## rhombohedral ordered ZnSe₀.₈Te₀.₂ (#160)
Stillinger-Weber (force field) results
elastic stiffness constant C44: 24.50 GPa
Poisson's ratio (Hill): 0.315
aggregate compressional wave velocity V_P: 4.675 km s⁻¹
isotropic aggregate V_S: 2.430 km s⁻¹
θ_D from elastic constants: 280.6 K

## trigonal W₃Mo₃Al₂C₄ (#156)
PET-MAD-S 1.6 (machine-learned potential) results
elastic stiffness constant C44: 122.9 GPa
Poisson's ratio (Hill): 0.307
aggregate compressional wave velocity V_P: 5.831 km s⁻¹
isotropic aggregate V_S: 3.079 km s⁻¹
θ_D from elastic constants: 442.7 K

## hexagonal ScZrSnC (#187)
PET-OMAD-S (machine-learned potential) results
elastic stiffness constant C44: 63.67 GPa
Poisson's ratio (Hill): 0.235
aggregate compressional wave velocity V_P: 5.547 km s⁻¹
isotropic aggregate V_S: 3.266 km s⁻¹
θ_D from elastic constants: 413.7 K

## CoCuAs (F-43m)
DFT-PBEsol results
elastic stiffness constant C44: 49.10 GPa
Poisson's ratio (Hill): 0.403
aggregate compressional wave velocity V_P: 4.986 km s⁻¹
isotropic aggregate V_S: 2.009 km s⁻¹
θ_D from elastic constants: 284.0 K

## La3Ni2Au (P4/mmm)
MACE-MPA-0 (machine-learned potential) results
elastic stiffness constant C44: 2.91 GPa
Poisson's ratio (Hill): 0.426
aggregate compressional wave velocity V_P: 2.823 km s⁻¹
isotropic aggregate V_S: 1.012 km s⁻¹
θ_D from elastic constants: 118.6 K

## hexagonal Ta₃RhFe₂Al₃ (#189)
MACE-MPA-0 (machine-learned potential) results
elastic stiffness constant C44: 90.22 GPa
Poisson's ratio (Hill): 0.350
aggregate compressional wave velocity V_P: 5.047 km s⁻¹
isotropic aggregate V_S: 2.421 km s⁻¹
θ_D from elastic constants: 330.8 K

## trigonal MgCd₂O₃ (#164)
PET-OMAD-S (machine-learned potential) results
elastic stiffness constant C44: 54.45 GPa
Poisson's ratio (Hill): 0.312
aggregate compressional wave velocity V_P: 5.657 km s⁻¹
isotropic aggregate V_S: 2.957 km s⁻¹
θ_D from elastic constants: 433.1 K

## trigonal RuIr₂ (#164)
PET-OMAD-S (machine-learned potential) results
elastic stiffness constant C44: 230.2 GPa
Poisson's ratio (Hill): 0.218
aggregate compressional wave velocity V_P: 5.981 km s⁻¹
isotropic aggregate V_S: 3.591 km s⁻¹
θ_D from elastic constants: 492.8 K

## hexagonal HfTiP (#189)
PET-MAD-S 1.6 (machine-learned potential) results
elastic stiffness constant C44: 89.58 GPa
Poisson's ratio (Hill): 0.276
aggregate compressional wave velocity V_P: 5.192 km s⁻¹
isotropic aggregate V_S: 2.889 km s⁻¹
θ_D from elastic constants: 379.7 K

## hexagonal Ta₄AuC₂S (#187)
MACE-MPA-0 (machine-learned potential) results
remark: doubtful: it relaxed to a cell whose proportions differ from the given one's by over 8%
elastic stiffness constant C44: 43.26 GPa
Poisson's ratio (Hill): 0.341
aggregate compressional wave velocity V_P: 4.441 km s⁻¹
isotropic aggregate V_S: 2.179 km s⁻¹
θ_D from elastic constants: 299.7 K

## cubic YPdAs (#216)
DFT-PBEsol results
elastic stiffness constant C44: 46.46 GPa
Poisson's ratio (Hill): 0.332
aggregate compressional wave velocity V_P: 4.712 km s⁻¹
isotropic aggregate V_S: 2.362 km s⁻¹
θ_D from elastic constants: 286.9 K

## tetragonal BaBe₂Sb₂ (#139)
MACE-MPA-0 (machine-learned potential) results
elastic stiffness constant C44: 3.04 GPa
Poisson's ratio (Hill): 0.415

## SrZnBiSb (I4/mmm)
DFT-PBEsol results
elastic stiffness constant C44: 21.48 GPa
Poisson's ratio (Hill): 0.269
aggregate compressional wave velocity V_P: 3.086 km s⁻¹
isotropic aggregate V_S: 1.736 km s⁻¹
θ_D from elastic constants: 190.2 K

## tetragonal Ta₅MoSi₂ (#115)
PET-MAD-S 1.6 (machine-learned potential) results
elastic stiffness constant C44: 89.44 GPa
Poisson's ratio (Hill): 0.268
aggregate compressional wave velocity V_P: 4.828 km s⁻¹
isotropic aggregate V_S: 2.718 km s⁻¹
θ_D from elastic constants: 355.9 K

## Rh2CuGe (Fm-3m)
vdW-DF3-opt2 results
elastic stiffness constant C44: 86.66 GPa
Poisson's ratio (Hill): 0.351
aggregate compressional wave velocity V_P: 5.386 km s⁻¹
isotropic aggregate V_S: 2.578 km s⁻¹
θ_D from elastic constants: 365.7 K

## hexagonal YNiRh (#187)
MACE-MPA-0 (machine-learned potential) results
elastic stiffness constant C44: 48.87 GPa
Poisson's ratio (Hill): 0.349
aggregate compressional wave velocity V_P: 4.830 km s⁻¹
isotropic aggregate V_S: 2.327 km s⁻¹
θ_D from elastic constants: 293.0 K

## B1 ZnS
DFT (LDA) results
elastic stiffness constant C44: 57.08 GPa
Poisson's ratio (Hill): 0.284
aggregate compressional wave velocity V_P: 5.886 km s⁻¹
isotropic aggregate V_S: 3.230 km s⁻¹
θ_D from elastic constants: 432.1 K
lab value: ZnS (F-43m): transverse speed of sound 2.776 km/s (295 K, Voigt-Reuss-Hill average of measured elastic constants); ZnS (cubic, F-43m): Debye temperature 315 K (300 K); ZnS (phase not stated): Poisson's ratio 0.29; ZnS (sphalerite, F-43m): longitudinal speed of sound 5.36 km/s

## hexagonal HfAgGa (#187)
SevenNet-0 (machine-learned potential) results
elastic stiffness constant C44: 31.09 GPa
Poisson's ratio (Hill): 0.380
aggregate compressional wave velocity V_P: 3.691 km s⁻¹
isotropic aggregate V_S: 1.624 km s⁻¹
θ_D from elastic constants: 207.3 K

## trigonal LaBiGeN₂O₂ (#156)
MACE-MPA-0 (machine-learned potential) results
elastic stiffness constant C44: 10.16 GPa
Poisson's ratio (Hill): 0.394
aggregate compressional wave velocity V_P: 4.446 km s⁻¹
isotropic aggregate V_S: 1.857 km s⁻¹
θ_D from elastic constants: 238.8 K

## tetragonal Ba₃Sc₂O₆ (#139)
PET-MAD-S 1.6 (machine-learned potential) results
elastic stiffness constant C44: 45.56 GPa
Poisson's ratio (Hill): 0.283
aggregate compressional wave velocity V_P: 5.492 km s⁻¹
isotropic aggregate V_S: 3.019 km s⁻¹
θ_D from elastic constants: 391.5 K

## trigonal Nb₃VP₄ (#156)
PET-OMat-S (machine-learned potential) results
remark: doubtful: it relaxed to a cell whose proportions differ from the given one's by over 8%
elastic stiffness constant C44: 129.9 GPa
Poisson's ratio (Hill): 0.317
aggregate compressional wave velocity V_P: 6.402 km s⁻¹
isotropic aggregate V_S: 3.312 km s⁻¹
θ_D from elastic constants: 438.8 K

## ZrNb4VN6 (R3)
PET-OMat-S (machine-learned potential) results
elastic stiffness constant C44: 141.8 GPa
Poisson's ratio (Hill): 0.280
aggregate compressional wave velocity V_P: 8.076 km s⁻¹
isotropic aggregate V_S: 4.466 km s⁻¹
θ_D from elastic constants: 671.0 K

## rhombohedral In₂Ga₃Al₂As₇ (#160)
PET-OMat-S (machine-learned potential) results
elastic stiffness constant C44: 29.06 GPa
Poisson's ratio (Hill): 0.259
empirically predicted hardness H_V: 4.940 GPa
aggregate compressional wave velocity V_P: 4.599 km s⁻¹
isotropic aggregate V_S: 2.622 km s⁻¹
θ_D from elastic constants: 295.3 K

## rhombohedral LiBiTe₂ (#166)
PET-OMAD-S (machine-learned potential) results
elastic stiffness constant C44: 19.20 GPa
Poisson's ratio (Hill): 0.263
aggregate compressional wave velocity V_P: 2.794 km s⁻¹
isotropic aggregate V_S: 1.584 km s⁻¹
θ_D from elastic constants: 171.8 K